First-principles data

crystal  space group  system  experiment  method  remark  result
Sr₂MgBiSb  Cmc2₁  -  -  r2SCAN and r2SCAN+rVV10  -  largest linear electro-optic coefficient 2.63 pm/V; largest EO figure of merit n³r 71.8 pm/V; maximum electro-optic figure of merit n³r/ε (ε along the field) 4.58 pm/V
C₂₀H₁₈Br₂O₄  P1̄  -  -  r2SCAN+rVV10  -  Br 4p electron count per atom (filled states) 5.1; occupied Br 4p band center relative to the valence band maximum -1.67 eV
Ti2Ag  I4/mmm  +1% uniaxial strain along [100]  -  MACE-MPA-0 (machine-learned potential)  -  lowest zone-center optical phonon frequency (negative if imaginary) 113.5 cm⁻¹
AlAsO4  I-4  -  AlAsO4 (trigonal, P3121): density = 3.359 g/cm³  DFT-r2SCAN  -  energy above the convex hull 13 meV/atom; cohesive energy E_c 5.13 eV/atom; calculated density 2.82 g/cm³
Ca₂TiSnSi₂O₁₀  P1̄  substitutional La on the Ca site (LaCa), in the growth limit that most favours this defect  -  r2SCAN with HSE06 band edges  further charges may be stable  E_form (E_F at midgap) -0.62 eV
BaSn₂Bi₂  R3̄m  -  -  r2SCAN+rVV10  -  imaginary part of the interband dielectric function at 0.5 eV 12; imaginary part of the interband dielectric function at 0.75 eV 22; imaginary part of the interband dielectric function at 1 eV 21; imaginary part of the interband dielectric function at 1.25 eV 23; imaginary part of the interband dielectric function at 1.5 eV 24; imaginary part of the interband dielectric function at 2 eV 32
M-type LuTaO₄  C2/c  p-type carriers  -  r2SCAN + spin-orbit coupling  -  thermopower at 900 K for a doping level of 1e+18 cm⁻³ 828 μV K⁻¹; thermopower at 900 K for a doping level of 1e+19 cm⁻³ 629 μV K⁻¹; thermopower at 900 K for a doping level of 1e+20 cm⁻³ 432 μV K⁻¹; thermopower at 900 K for a doping level of 1e+21 cm⁻³ 241 μV K⁻¹
Nb₂NiOsSn₂  I4̄2d  -  -  r2SCAN shifted to the HSE06 gap  -  ordinary refractive index at 589 nm 4.98; real part of the refractive index for E ∥ c at 589 nm 5.68
A15 Mo₃Si  Pm3̄n  -  formation enthalpy = -125 kJ/mol (at 298 K, by combustion calorimetry)  vdW-DF3-opt1  -  ΔH_f -0.32 eV/atom
Ta₃B₂  P4/mbm  -  -  DFT-r2SCAN  -  main component V_zz of the EFG tensor at B -0.21 ×10²¹ V/m²; EFG asymmetry parameter η at the B site 0.97; B NQCC (absolute value) 0.201 MHz; B NQR frequency ν_NQR (highest line) 0.115 MHz
Ca₂Ga₂Se₂S₃  P3̄m1  p-type carriers  -  HSE06 + spin-orbit coupling  -  largest ratio of power factor to scattering time at 300 K 5.2 ×10¹⁰ W/(m K² s); largest ratio of power factor to scattering time at 600 K 13 ×10¹⁰ W/(m K² s); largest ratio of power factor to scattering time at 900 K 19 ×10¹⁰ W/(m K² s)
CsKCl₆  P2/m  -  -  r2SCAN+rVV10  -  energy offset between the first and second valence bands 0.01 eV
K2CuNbS4  Fddd  -  -  r2SCAN+rVV10  -  ΔH_f -1.23 eV/atom
TiCrP  P6̄2m  -  -  DFT-r2SCAN  -  average interband ε₂ between 800 and 2500 nm 31
Sr₂CaPt₄Sb₃  P4̄m2  -  -  DFT-r2SCAN  -  d_NN(Pt–Sb) 2.59 Å; d_NN(Ca–Pt) 2.80 Å; d_NN(Sr–Pt) 3.44 Å
Er10Mn13C18  I-43m  -  -  DFT-r2SCAN  -  Er 5d electron count per atom (filled states) 2.1; Mn 3d electron count per atom (filled states) 5.7; E_F-referenced center of mass of the occupied Mn 3d partial DOS -2.90 eV; C 2p electron count per atom (filled states) 3.3; E_F-referenced center of mass of the occupied C 2p partial DOS -3.99 eV